Computed values

Within HSE06, Sn2Ge5Te7 (R-3m) is found to have a calculated lowest direct bandgap of 0.328 eV.
Within HSE06, Sr2ZnPBi (Cmc21, No. 36) (at p = 2 GPa) is found to have a calculated lowest direct bandgap of 0.366 eV.
Within LDA, Ga2Al4P3Sb3 (P-4m2, No. 115) is found to have a calculated lowest direct bandgap of 0.431 eV.
Within DSH, AuBiS2 (R-3m, No. 166) (under biaxial strain of -1.5% in the (0001) plane) is found to have a calculated lowest direct bandgap of 2.724 eV.
Within r²SCAN+rVV10, Na2SrCaMg2Si2N6 (C2) is found to have a calculated lowest direct bandgap of 3.201 eV.
Within AK13, C4H8N2O2Se (P-1) is found to have a calculated lowest direct bandgap of 2.879 eV.
MgTiN2 (R-3m, No. 166) (at p = 3 GPa) was studied in revTPSS, where its calculated lowest direct bandgap equals 1.479 eV.
Within SCAN+rVV10, AsSbSeTe2 (R3m, No. 160) is found to have a calculated lowest direct bandgap of 0.149 eV.
Within PBEsol, HgCd4SSe4 (R3m, No. 160) (same cell size and shape as HgZn4SSe4) is found to have a calculated lowest direct bandgap of 0.251 eV.
GaSeH (P1, No. 1) was studied in rev-vdW-DF2, where its calculated lowest direct bandgap equals 1.633 eV.
Ca2ZnSb2 (C2/m, No. 12) was studied in r²SCAN+SOC (remark: doubtful: the gap is so narrow that the bands may be crossed or inverted), where its calculated lowest direct bandgap equals 0.164 eV.
BaSe2S (P-421m, No. 113) (-3% strain along the [100] axis, no transverse cell relaxation) was studied in HSE06, where its calculated lowest direct bandgap equals 1.921 eV, its E_strained − E_unstrained equals 4.173 meV atom⁻¹ and its σ (uniaxial, tension positive) equals -1.643 GPa.
Within optB88-vdW, Sc2InGaN4 (P3m1, No. 156) (+1.6% strain along the [0001] axis, no transverse cell relaxation) is found to have a calculated lowest direct bandgap of 1.261 eV.
Within evGW@r²SCAN, R-niobia (C2/m, No. 12) (ε_[010] = +2%, uniaxial) is found to have a calculated lowest direct bandgap of 5.163 eV. Measurements on unstrained Nb2O5 (orthorhombic T-phase, Pbam) find a band gap of 3.42 eV (powder, UV-vis spectroscopy).
Ga4SiO8 (C2/m, No. 12) (under biaxial strain of +1.5% in the (001) plane) was studied in r²SCAN+D4, where its calculated lowest direct bandgap equals 3.207 eV.
ordered Mg0.5Zn0.5Se (P3m1, No. 156) (at p = 4.5 GPa) was studied in PBE0, where its calculated lowest direct bandgap equals 3.646 eV.